V4Sn2CN (P-3m1) by DFT-r2SCAN → wavelength (dip in reflectance) 420 nm, reflectance (dip in reflectance) 44 %
Cu2Sb-type dimanganese antimonide by r2SCAN0 → volume 20.8 Å³/atom [expt.: volume = 18.17 Å³/atom (diffraction)]
Fe3CuNi2Ge2 (Fmmm, #69) by PBEsol+DMFT → largest lasting moment of a d shell in the paramagnet 1.809 μB, largest instantaneous moment of a d shell 2.318 μB
VFeCoPt (Pmmm) by DFT-r2SCAN → formation energy -0.32 eV/atom
TaNi7As2 (I4/mmm, #139) by DFT-r2SCAN → unscreened plasma energy of free electrons 2.92 eV, least unscreened plasma energy over polarisations 1.91 eV, lowest plasmon 18.20 eV, plasmonic quality −ε1/ε2 at 633 nm 0.20, sunlight absorbed by an opaque piece 39 %, daylight through a 10 nm film 19 %
Cd (0001) in contact with TiAl-terminated Ti3AlN (001) by r2SCAN+rVV10 → work of separation 1.67 J/m², work of adhesion (at most twice the metal's surface energy) 0.92 J/m², contact angle 0 degrees, spacing 2.46 Å
SiO2 (silica) (P1, #1), -1% [100] uniaxial strain by GLLB-SC → electron effective mass 0.64 m_e [expt.: SiO2 (amorphous): electron mass = 0.5 m_e (film, tunnelling effective mass, thermally grown thin oxide, Fowler-Nordheim tunnelling)]
Hf3NbC2As2 (P3m1, #156) by DFT-r2SCAN → nearest neighbours (Nb–C) 2.29 Å, nearest neighbours (Hf–C) 2.30 Å, nearest neighbours (Nb–As) 2.66 Å, nearest neighbours (Hf–As) 2.71 Å
Ca4Ir2O9 (C2/m, #12) by DFT-r2SCAN → volume 13.1 Å³/atom
LaPdGa2 (R-3m, #166) by DFT-r2SCAN → nearest neighbours (Pd–Ga) 2.57 Å, nearest neighbours (La–Ga) 3.17 Å
SrPb2O2Se (P21/m, #11), calculated at 300 K by DFT-r2SCAN → lattice thermal conductivity within one 100 nm grain (a) 0.62 W/(m K), lattice thermal conductivity within one 100 nm grain (b) 1.9 W/(m K), lattice thermal conductivity within one 100 nm grain (c) 0.72 W/(m K)
Ni2N (Pbcn) by PBEsol+DMFT → largest lasting moment of a d shell in the paramagnet 0.125 μB, largest instantaneous moment of a d shell 1.108 μB, mass enhancement of the quasiparticles 1.418
MgMnRh4Ga2 (P4/mmm, #123), (101) slab, terminated by a half-occupied layer of MgMn over 2 Rh by DFT-r2SCAN → tensile surface stress averaged over directions 2.3 N/m
Sc2TcAu (P4/mmm, #123), spin-orbit: if heavy by Ziman's formula (on r2SCAN's electron-phonon coupling, with PBEsol's spin-orbit correction) → rise of the phonon-limited resistivity with temperature at 300 K in r2SCAN, with any correction for spin-orbit coupling 0.364 % per K
TaPt3 (P63/mmc, #194) by DFT-r2SCAN → interband ε2 (0.5 eV) 18, interband ε2 (0.75 eV) 21, interband ε2 (1 eV) 28, interband ε2 (1.25 eV) 29, interband ε2 (1.5 eV) 32, interband ε2 (2 eV) 23
zircon-type yttrium arsenate (I41/amd, #141), arsenic-on-yttrium antisite defect (AsY) by r2SCAN with HSE06 band edges (remark: further charges may be stable) → emission width at 300 K (electron capture at charge +1) 0.58 eV
K3AgCd2F9 (P-3m1, #164) by DFT-r2SCAN → magnetic moment 0.07 μB/atom
BiInS3 (P21/m, #11) by DFT-HSE06 → calculated band gap 1.98 eV [expt.: BiInS3 (Pnma): band gap = 1.3 eV (film, 500 nm, optical absorption)]
zinc-blende Ge0.5Si0.5 by DFT-r2SCAN → bulk modulus 84 GPa
PbAl2HfSe6 (R-3) by DFT-HSE06 → formation energy -1.02 eV/atom
VMnRuAl (F-43m), double counting: fixed, bands: r2scan, kelvin: 600 by r2SCAN+DMFT at 600 K with a fixed double counting → magnetic ions' share of the states at the poorer edge of the gap by DMFT, taken as 0 if there is no gap or a wide band sets it 0.00 %
K4Tb3ErSe8 (R-3m, #166) by r2SCAN+rVV10 → energy above hull 0.0 meV/atom, density 5.22 g/cm³
orthorhombic perovskite samarium orthoferrite by DFT-PBE (remark: 4f moments left out) → spin moment of Fe 3.55 μB [expt.: ordered moment = 3.692 μB (single crystal, for Fe, single-crystal neutron diffraction at 300 K)]
KCuPuTeS2 (P21/m) by r2SCAN+rVV10 → electrons per atom (filled shells, K 3p) 6.0, band centre from the Fermi level (filled shells, K 3p) -13.91 eV, electrons per atom (filled shells, Cu 3d) 9.7, band centre from the Fermi level (filled shells, Cu 3d) -2.39 eV, electrons per atom (filled shells, Pu 6d) 2.3, electrons per atom (filled shells, Pu 5f) 5.1